Computed values

When Pu3Sb (space group Pm-3m) is calculated with r2SCAN+rVV10, the volume is 26.5 Å³/atom. We ran r²SCAN on Y3Ni3Al8 (space group C2/m) and found that its volume is 17.2 Å³/atom. When FeRuRhGe (space group No. 216) is calculated with SevenNet-0 (machine-learned potential), the volume is 13.7 Å³/atom. When Na$_{2}$MgCl$_{2}$Br$_{2}$ (space group No. 65) is calculated with GGA-PBEsol, the volume is 25.6 Å³/atom. When LuSc4 (space group I4/mmm) is calculated with r²SCAN, the volume is 25.8 Å³/atom. Experiment gives unstrained LuVO4 (I41/amd) a volume of 12.80 Å³/atom (298 K, diffraction). When zircon LuVO$_{4}$ (+1.2% uniaxial strain along [001]) is calculated with r²SCAN, the volume is 12.8 Å³/atom. In the lab, CuZr2Sb3 (P-4m2) shows a volume of 22.51 Å³/atom (diffraction). We ran WC on CuZr$_{2}$Sb$_{3}$ (space group No. 115) and found that its volume is 21.4 Å³/atom. We ran r²SCAN on GdS$_{2}$ (space group No. 14) and found that its volume is 20.7 Å³/atom. We ran r²SCAN on Sc$_{4}$MgRhCu$_{2}$ (space group No. 166) and found that its volume is 18.2 Å³/atom. We ran HSE12s on VNi2Si2 (space group I4/mmm) (remark: doubtful) and found that its volume is 12.5 Å³/atom. We ran HSE on KAgSc$_{2}$V$_{4}$O$_{14}$ (space group No. 3) and found that its volume is 14.1 Å³/atom. We ran r2SCAN+D3(BJ) on Hf$_{2}$IClBr$_{4}$ (space group No. 6) and found that its volume is 31.8 Å³/atom. We ran SCAN+rVV10 on BeSiBiSb (space group No. 9) and found that its volume is 25.5 Å³/atom. We ran r²SCAN on ScNiAl$_{2}$ (space group No. 63) and found that its volume is 15.8 Å³/atom. We ran r2SCAN+rVV10 on BiCO3 (space group R-3m) and found that its volume is 13.3 Å³/atom. We ran r2SCAN+rVV10 on WOSe (space group No. 11) and found that its volume is 16.5 Å³/atom. In the lab, SrAu5 (P6/mmm) shows a volume of 21.10 Å³/atom (diffraction). When SrAu$_{5}$ (space group No. 191) is calculated with r²SCAN, the volume is 21.3 Å³/atom. When ordered Cd$_{0.75}$Hg$_{0.25}$S (space group No. 65) is calculated with GGA-PBEsol, the volume is 20.0 Å³/atom. When Nb4V2Ga3N3 (space group C2/c) is calculated with r²SCAN, the volume is 13.3 Å³/atom. When HfVTe$_{4}$ (space group No. 164) (1 + 1 superlattice) is calculated with r2SCAN+D3(BJ), the volume is 28.1 Å³/atom. We ran r2SCAN+U on AmV$_{2}$O$_{5}$ (space group No. 59) and found that its volume is 13.0 Å³/atom. We ran r²SCAN on CaMgSi2 (space group Pnma) and found that its volume is 21.2 Å³/atom. When AgGa$_{2}$ZrO$_{6}$ (space group No. 7) is calculated with r²SCAN, the volume is 11.5 Å³/atom. Experiment gives CoO2 (Cm) a volume of 10.12 Å³/atom (diffraction). We ran r2SCAN+U+rVV10 on CoO$_{2}$ (space group No. 8) and found that its volume is 9.9 Å³/atom. When CsSc4As2Te3 (space group P-6m2) is calculated with r2SCAN+rVV10, the volume is 26.5 Å³/atom. We ran CHGNet 0.3.0 (machine-learned potential) on CrAsSiO (space group P4/nmm) (remark: doubtful: it relaxed to a cell whose proportions differ from the given one's by over 8%) and found that its volume is 19.5 Å³/atom. When LiYPdGe (space group No. 216) is calculated with r²SCAN, the volume is 17.1 Å³/atom. When ordered ZnS$_{0.5}$Se$_{0.5}$ (space group No. 156) is calculated with r²SCAN, the volume is 21.1 Å³/atom. Experiment gives K3UF7 (I41/a) a volume of 17.72 Å³/atom (diffraction). We ran r2SCAN+U on K3UF7 (space group I41/a) and found that its volume is 17.5 Å³/atom. We ran LDA on Sn$_{5}$GeSi$_{3}$C (space group No. 8) (-3% biaxial strain in the (001) plane) and found that its volume is 22.7 Å³/atom. As measured, Sb (R-3m) has a volume of 30.20 Å³/atom (diffraction). When Sb (space group No. 74) is calculated with rev-vdW-DF2, the volume is 30.9 Å³/atom. When BaCF (space group C2/m) (+2.4% biaxial strain in the (001) plane) is calculated with GGA-PBEsol, the volume is 21.3 Å³/atom.